DFT results

compound  symmetry  lab value  theory  K<sub>R</sub> (300 K, MLIP) [GPa]
nickel hydride  Fm-3m, cubic  bulk modulus 191 GPa (gamma2, fcc metal lattice with octahedral H (rocksalt), powder, 300 K, x-ray diffraction equation of state)  PET-OMat, Reuss's bound at 300 K (on a structure that the potential relaxed and DFT didn't)  177
Zr<sub>5</sub>PdBi<sub>3</sub>  P6<sub>3</sub>/mcm, hexagonal  -  a learned potential, Reuss's bound at 300 K, on a structure that the potential relaxed and DFT didn't  112.8
YCu<sub>3</sub>Te<sub>3</sub>  R-3, rhombohedral  -  a learned potential, Reuss's bound at 300 K, on a structure that the potential relaxed and DFT didn't  50.2